Formula & Symmetry & Functional & Result & observed \\
\hline
cadmium orthosilicate (Cd2SiO4) & I4/mmm, No. 139 & HSE06 & B (HSE06) 201 GPa; modulus of rigidity from HSE06 83 GPa; E (HSE06) 219 GPa & Cd2SiO4 (Fddd): bulk modulus 119.2 GPa (single crystal, 298 K, single-crystal X-ray diffraction in a diamond-anvil cell to 9.51 GPa) \\
Mn2GaAl(AsO4)4 & C2, No. 5 & HSE06 & B (HSE06) 20 GPa; shear elastic modulus 23 GPa; E (HSE06) 50 GPa; Poisson's ratio ν (polycrystalline) 0.078 & - \\
Zn2BeO3 & Cmc2_1, No. 36 & HSE06 & B (HSE06) 168 GPa; modulus of rigidity from HSE06 73 GPa; E (HSE06) 190 GPa & - \\